Computed values

double perovskite Sr2CaWO6 (P21/c); PBE0; theoretical least direct gap: 5.52 eV; density: 5.94 g/cm³; energy above competing phases: -43 meV/atom [experiment: band gap 3.51 eV (double perovskite, powder, optical gap quoted from earlier work)]
C10H12CuN2O8S2 (P21/c); HSE06; theoretical least direct gap: 4.56 eV
MgCl2·2H2O (C2/m); HSE06; theoretical least direct gap: 6.96 eV; theoretical band gap with spin-orbit coupling: 6.96 eV
K3Tl3OsO8 (C2/m); HSE06; theoretical least direct gap: 1.21 eV
ordered Cd0.8Zn0.2Se (R3m); HSE06; theoretical least direct gap: 1.54 eV; theoretical band gap with spin-orbit coupling: 1.40 eV
Ba2Np3Se8 (C2/m); HSE06; theoretical least direct gap: 1.96 eV
GdAu3O6 (P-3m1); HSE06; theoretical least direct gap: 3.64 eV; theoretical band gap with spin-orbit coupling: 3.25 eV; density: 9.64 g/cm³; energy above competing phases: 1 meV/atom
CoSn2V3(PO4)6 (P1); HSE06; theoretical least direct gap: 2.37 eV; theoretical band gap with spin-orbit coupling: 2.03 eV
Bi2GaTiVO9 (Cm); HSE06; theoretical least direct gap: 3.05 eV; theoretical band gap with spin-orbit coupling: 2.71 eV
MgRuF6 (R-3); HSE06; theoretical least direct gap: 2.57 eV
Ba2Sr5B4S13 (C2/c); HSE06; theoretical least direct gap: 3.55 eV; density: 3.38 g/cm³; energy above competing phases: 9 meV/atom
Eu2AmTaO6 (P21/c); HSE06; theoretical least direct gap: 1.21 eV
K3TiS3 (C2/m); HSE06; theoretical least direct gap: 1.69 eV; theoretical band gap with spin-orbit coupling: 1.63 eV
Rb2WCl4F2 (C2/m); HSE06; theoretical least direct gap: 1.86 eV
ordered Rb0.5Na1.5AgSb (Pm); HSE06; theoretical least direct gap: 1.32 eV; theoretical band gap with spin-orbit coupling: 0.93 eV; theoretical least direct gap with spin-orbit coupling: 1.17 eV
C13H9Cl2N5O2S (P-1); HSE06; theoretical least direct gap: 4.56 eV; theoretical band gap with spin-orbit coupling: 4.52 eV
bowieite (rhodium(III) sulfide); B3LYP; theoretical least direct gap: 1.52 eV [experiment: band gap 0.8 eV (orthorhombic, thermal gap)]
Li2Mg3SnS6 (C2/m); HSE06; theoretical least direct gap: 2.24 eV
Ba2ZnTeO6 (R-3m); HSEsol; theoretical least direct gap: 4.23 eV; density: 6.85 g/cm³; energy above competing phases: 8 meV/atom
Ba3Sb2S7 (C2/c); HSE06; theoretical least direct gap: 2.84 eV
C14H12BClN2O2 (C2/m); HSE06; theoretical least direct gap: 3.73 eV; theoretical band gap with spin-orbit coupling: 3.71 eV
Li3PoF (Pm-3m); HSE06; theoretical least direct gap: 3.15 eV; theoretical band gap with spin-orbit coupling: 3.08 eV
Mn2AlO5(OH) (Pmn21); HSE06; theoretical least direct gap: 2.57 eV
cubic strontium fluoride (Fm-3m), single point on the r2SCAN geometry; CAM-B3LYP; theoretical least direct gap: 12.24 eV
C24H32N2O4 (P-1); HSE06; theoretical least direct gap: 3.52 eV; theoretical band gap with spin-orbit coupling: 3.48 eV
Ba2RuIrO6 (R-3m); HSE06; theoretical least direct gap: 1.30 eV
La3AsS5Br2 (Cc); HSE06; theoretical least direct gap: 3.20 eV; theoretical band gap with spin-orbit coupling: 3.08 eV [experiment: band gap 2.83 eV (monoclinic, Pr3AsS5Cl2 type, powder, 300 K, UV-Vis diffuse reflectance)]
indium monotelluride (Pnnm); r2SCAN+rVV10; theoretical least direct gap: 1.15 eV [experiment: InTe (tetragonal TlSe-type, I4/mcm): band gap 0.4 eV (77 K, scanning tunnelling spectroscopy)]
Ta3Br7 (Cmce); HSE06; theoretical least direct gap: 1.73 eV; theoretical band gap with spin-orbit coupling: 1.65 eV; theoretical least direct gap with spin-orbit coupling: 1.67 eV
AuIn5Se8 (C2); r2SCAN+rVV10; theoretical least direct gap: 0.26 eV; theoretical band gap with spin-orbit coupling: 0.22 eV
Ca8As5Cl (I-4); HSE06; theoretical least direct gap: 2.03 eV; theoretical band gap with spin-orbit coupling: 1.96 eV
CuPtSbS3 (P212121); HSE06; theoretical least direct gap: 1.38 eV; theoretical band gap with spin-orbit coupling: 1.19 eV; theoretical least direct gap with spin-orbit coupling: 1.29 eV